Calculated properties

According to r2SCAN, cubic Y2AuIn (#225) has a formation energy of -0.7 eV per atom. In experiments on Ta (Im-3m), the volume is 18.01 Å³/atom (diffraction). According to r2SCAN, bcc Ta has a volume of 18 Å³ per atom. At the r²SCAN+rVV10 level, yellow-phase CsSnI3 (#62) shows a calculated Kane energy of the transition across the least direct gap of 1.24 eV. According to r²SCAN+U, tetragonal CrTaO4 (#109) has a spin polarisation of a current along its best direction of 0.0 %, a largest altermagnetic splitting of 0.00 eV, a mean altermagnetic splitting of 0.000 eV and a lead of the best altermagnetic order over the best other of -9.4 meV per magnetic atom. As measured, ZnTe (F-43m) at ambient pressure has a linear thermal expansion coefficient of 8.2 10⁻⁶/K (300 K). As measured, ZnTe (zincblende, F-43m) at ambient pressure has a Grüneisen parameter of 0.07 (low-temperature limit, from thermal expansion). According to PBEsol, cubic ZnTe (#216) (pressure: 1.5 GPa) (remark: doubtful) has a mean linear thermal expansion coefficient at 300 K of 6.468 10⁻⁶/K and a mean Grüneisen parameter at 300 K of 0.761. At the MACE-MPA-0 (machine-learned potential) level, orthorhombic CaSSe4 (#63) shows a volume of 31 Å³ per atom. According to PET-OMAD-S (machine-learned potential), δ-WN(11-20) surface (#187) (thickness t = 8.6 Å) has a surface energy of 1.9 J/m². According to PBEsol, tetragonal K4Mg4SbP3 (#107) has a density of 2.459 g/cm³, a mean distance to the nearest neighbour of 2.909 Å, a lattice constant a of 6.389 Å, a lattice constant c of 15.49 Å, a mean distance from Sb to its 4 nearest neighbours of 2.869 Å and a mean distance from P to its 4 nearest neighbours of 2.640 Å. At the r2SCAN level, hexagonal KCdAs (#194) shows a volume of 30 Å³ per atom. At the VASP (PBE+U) level, the Ba–S complex in 8-nm-thick Ga18In18N36 shows a level above the valence edge of 0.9605 eV, a barrier to electron capture of 0.0224 eV and a log10 of the SRH lifetime of -10 s. According to r²SCAN+rVV10, tetragonal CsHg2I5 (#140) has a hole mass in the heaviest direction of 7.41 mₑ, a holes' distance to the next band at their edge of 0.00 eV, an electrons' least distance to the next band, among the states near their edge of 0.81 eV and a holes' least distance to the next band, among the states near their edge of 0.00 eV. According to r²SCAN+rVV10, hexagonal K3Mn2OsH9 (#194) has a largest atomic moment of 3.64 μB, a magnetisation of 0.00 T and a lead of parallel spins over the best other order of -143 meV per magnetic atom. At the r2SCAN level, rhombohedral Ba4Cu3ReO12 (#166) (remark: the magnetic order is undecided) shows a net magnetic moment of 0.1 μB per atom. At the r²SCAN+rVV10 level, monoclinic Li2ZrO3 (C2/c) shows a density-of-states mass of the electrons of 0.92 mₑ, an electron mass in the lightest direction of 0.52 mₑ, an electron mass in the heaviest direction of 2.43 mₑ, an electrons' distance to the next band at their edge of 1.47 eV, a density-of-states mass of the holes of 2.93 mₑ and a hole mass in the lightest direction of 1.65 mₑ. According to r2SCAN, orthorhombic BiTaO4 (#52) (temperature: 300) has a lattice thermal conductivity in its best direction at 300 K by the Boltzmann equation in r2SCAN of 4.16 W/(m K), a mean lattice thermal conductivity with one isotope of each element at 300 K by the Boltzmann equation in r2SCAN of 3.44 W/(m K), a share of the heat-carrying phonons' scattering that is by four-phonon collisions at 300 K by the Boltzmann equation in r2SCAN of 9 % and a free path beyond which half of the heat is carried at 300 K by the Boltzmann equation in r2SCAN of 8.4 nm. At the r2SCAN level, tetragonal ScNiGeH (#129) shows a density of 6.03 g/cm³, an energy above competing phases of 19 meV/atom, a cohesive energy of 4.39 eV/atom and a states at Fermi level of 0.38 per eV per atom.